Computed values

We ran r2SCAN+rVV10 on La7CuBr12 (R-3) and found that its volume is 34.2 Å³/atom.

We ran PBEsol on MoV2O6 (#162) and found that its volume is 10.0 Å³/atom.

When Zn4Fe3 (#176) is calculated with r²SCAN, the volume is 12.8 Å³/atom.

When ordered In0.5Ga0.5Se0.5Te0.5 (#156) (biaxial ε∥ = -1%, (0001) plane) is calculated with HSE06+D3, the volume is 30.1 Å³/atom.

We ran r2SCAN+rVV10 on Ruddlesden-Popper Zr3Ba4S10 (#139) and found that its volume is 26.2 Å³/atom.

We ran r2SCAN+rVV10 on C3HClS3 (#14) and found that its volume is 17.6 Å³/atom. In the lab, it shows a volume of 18.71 Å³/atom (295 K, diffraction).

When V (#227) is calculated with r²SCAN, the volume is 13.6 Å³/atom. Measurements on V (Im-3m) find a volume of 13.73 Å³/atom (diffraction).

When FeNi4Cu2 (C2/m) is calculated with r²SCAN, the volume is 10.9 Å³/atom.

We ran r²SCAN on Tb2Tc3Ga (R-3m) and found that its volume is 18.3 Å³/atom.

We ran rSCAN on CsCl-type VFe (biaxial ε∥ = -1%, (001) plane) (remark: doubtful) and found that its volume is 12.4 Å³/atom. Measurements on unstrained VFe (Pm-3m) find a volume of 12.32 Å³/atom (diffraction).

When Al3GaIn2P6 (#21) is calculated with PBEsol, the volume is 21.9 Å³/atom.

We ran r²SCAN on PtRh2Cr (#119) and found that its volume is 14.0 Å³/atom.